At the r2SCAN+D4 level, Br6ScY (space group R3, no. 146) shows a net magnetic moment μ of 0.00 μB per atom.
According to PBE0, cubic perovskite CsF3Hg has a calculated E_g^dir of 5.50 eV, a mass per unit volume of 6.62 g cm⁻³ and an E_hull (compound itself excluded from the hull) of -16 meV per atom.
According to an optimally tuned hybrid (PBE-based), Al2Cs2O5 (space group C2/m, no. 12) has an optimally tuned short-range exact-exchange fraction of 38.6 % and a Wannier function spread (tuning orbital) of 2.03 Å².
At the PBEsol, quasi-harmonic to first order level, As2Lu3Pd3Sb (space group P-62m, no. 189) shows a PBEsol coefficient of linear thermal expansion (CLTE) at 300 K, averaged over the three axes of 12.9 ppm/K, an average linear thermal expansion coefficient from 300 to 1000 K calculated with PBEsol of 13.2 ppm/K, a mode-averaged Grüneisen parameter at 300 K calculated with the PBEsol functional of 2.14 and an α_V B_T (300 K, PBEsol) of 4.59 MPa/K.
When NaI (Fm-3m) is measured, a = 6.5 Å and the density is 3.66 g/cm³. According to GGA-PBEsol, NaI (space group Fm-3m) has a unit-cell parameter a of 6.409 Å, a mass per unit volume of 3.783 g cm⁻³, a mean NN distance of 3.204 Å and an average distance from I to its 6 nearest neighbors of 3.204 Å.
At the PET-OMAD-S (machine-learned potential) level, AsIn3P2 (space group I-4m2, no. 119) shows a Hill-averaged shear modulus G_H of 29.12 GPa, an aggregate Young's modulus Y (VRH) of 75.44 GPa, a single-crystal elastic constant C11 of 107.6 GPa, a single-crystal elastic constant C12 of 28.43 GPa, a single-crystal elastic constant C13 of 48.88 GPa and a single-crystal elastic constant C33 of 85.25 GPa.
According to GGA-PBEsol, BiNa2PbTl4 (space group I4/mmm, no. 139) has a net magnetic moment μ of 0.00 μB per atom.
According to PET-OMat-S (machine-learned potential), GaHPbSi (space group P3m1, no. 156) (remark: doubtful: it relaxed to a cell whose proportions differ from the given one's by over 8%) has a wavenumber of the lowest-lying optical phonon at the Brillouin zone centre (negative if imaginary) of -34.65 cm-1.
According to r²SCAN, Mn4Si (space group Cmcm, no. 63) has a mass per unit volume of 6.74 g cm⁻³, an E_coh of 3.71 eV per atom and a Fermi-level density of states of 0.57 per eV per atom.
At the LAK level, Mg2TlY3 (space group P-3m1, no. 164) shows a D(E) averaged from about 0.4 eV below to about 0.4 eV above E_F of 0.683 states/eV per atom.
At the r²SCAN level, Fe6GaGe (space group Fm-3m) shows a mass per unit volume of 8.16 g cm⁻³, an E_hull (compound itself excluded from the hull) of -2 meV per atom, an E_coh of 4.44 eV per atom and a Fermi-level density of states of 0.43 per eV per atom.
At the DFT-LDA level, Pt2Si (space group I4/mmm, no. 139) shows a resistivity–mean free path product in the basal plane of 16.78 10⁻¹⁶ Ω m² and a ρ_0 × λ (∥ c) of 6.208 10⁻¹⁶ Ω m².
At the r²SCAN level, Cd2PdPt (space group P4/mmm, no. 123) shows a volume per atom of 17.0 A^3/atom.
At the GGA-PBEsol level, CuAl3 (space group P4/mmm) shows a D(E) averaged from about 0.2 eV below to about 0.2 eV above E_F of 0.295 states/eV per atom, an average electron speed at the Fermi level of 11.10 10⁵ m/s, a polarization-averaged intraband plasma energy of 9.371 eV, an ab-plane unscreened plasma frequency of 9.879 eV, a Drude plasma energy ħω_p along the c axis of 8.261 eV and a directionally averaged resistivity–mean free path product of 7.337 10⁻¹⁶ Ω m².
According to r²SCAN, Gd2NiSi3 (space group C2221, no. 20) has a bulk modulus of 110 GPa.
According to r2SCAN+rVV10, RbMnS2 (space group C2/c) has a CBM effective mass of 2.00 m0.
At the GGA-PBEsol level, ordered Hg0.5Zn0.5S (space group P3m1, no. 156) shows a single-crystal elastic constant C13 of 48.40 GPa, a single-crystal elastic constant C33 of 128.8 GPa, a single-crystal elastic constant C44 of 19.73 GPa, a polycrystalline Poisson's ratio ν (Hill average) of 0.350, an isotropic aggregate V_P of 3.936 km/s and a transverse wave speed c_T in a polycrystalline solid of 1.890 km/s.
At the r²SCAN level, InMg2Zn (space group Fm-3m, no. 225) shows a volume per atom of 20.0 A^3/atom.
According to r²SCAN, Al3NP2 (space group P3m1, no. 156) (+1.6% biaxial strain in the (11-20) plane) has an E(ε) − E(0) of 5.737 meV per atom and an avg. in-plane stress (+ = tension) of 3.308 GPa.
At the r2SCAN+rVV10 level, Sr2CdSbP (space group Cmc21) shows a mass per unit volume of 4.88 g cm⁻³, an E_hull (compound itself excluded from the hull) of 3 meV per atom and an E_coh of 3.37 eV per atom.
According to r²SCAN, Al2Ir2La (space group P4/nmm, no. 129) has a formation energy of -0.97 eV per atom.
According to r²SCAN, CMoRe (space group P63mc, no. 186) has a formation energy of 0.01 eV per atom.
Experiment gives MgGeP2 (sphalerite, F-43m) a density of 2.92 g/cm³ (298 K, X-ray). At the r2SCAN+rVV10 level, MgGeP2 (space group I-42d) shows a mass per unit volume of 3.01 g cm⁻³, an E_hull (compound itself excluded from the hull) of 11 meV per atom and an E_coh of 3.63 eV per atom.
According to r2SCAN+D3(BJ), a sheet of HfSSe (space group C2/m) (2 layers) has an energy of cleavage of 0.33 J/m².
In the lab, Li (Im-3m) shows a resistivity of 8.5 μΩ cm (273 K, ideal part, residual resistivity excluded). At the GGA-PBEsol level, hcp Li shows an intrinsic resistivity at 300 K of 10.1 μΩ·cm.
At the r²SCAN level, Ti2NbAlC2 (space group P3m1) (at 12 GPa) shows a calculated band gap of 0.00 eV.
Experimentally, unstrained Be2C (cubic, Fm-3m) has a thermal conductivity of 21 W/(m K) (293 K) and a thermal conductivity of 20.9 W/(m K). At the GGA-PBEsol level, antifluorite Be2C (-1.5% biaxial strain in the (001) plane) shows a wavenumber of the lowest-lying optical phonon at the Brillouin zone centre (negative if imaginary) of 679.3 cm-1, a directionally averaged lattice thermal conductivity κ_L at 300 K of 130.2 W/m·K, a lattice thermal conductivity κ_⊥ (normal to c) at 300 K of 130.2 W/m·K, a lattice thermal conductivity in the c direction at 300 K of 130.0 W/m·K and a κ_l,avg (300 K, no isotope scattering) of 132.2 W/m·K.
At the r²SCAN level, F6Kr2PbSr (space group Fm-3m, no. 225) shows a mass per unit volume of 5.04 g cm⁻³ and an E_coh of 3.29 eV per atom.
At the r2SCAN+D3(BJ) level, an ultrathin sheet of GaSe (two layers, turned 180°, Se over a hollow) shows an interlayer binding energy E_b of the two sheets of 0.251 J/m².
According to r²SCAN, B2BaC6 (space group Fmm2, no. 42) has a formation energy of -0.25 eV per atom.
At the GGA-PBEsol level, tetragonal SrC2 (space group I4/mmm) shows a single-crystal elastic constant C11 of 89.55 GPa, a single-crystal elastic constant C12 of 32.53 GPa, a single-crystal elastic constant C13 of 15.19 GPa, a single-crystal elastic constant C33 of 196.3 GPa and a single-crystal elastic constant C44 of -3.80 GPa.
Experimentally, In (I4/mmm) has a volume of 26.14 Å³/atom (diffraction). At the PBE+D4 level, In (space group I4/mmm) shows a volume per atom of 26.1 A^3/atom.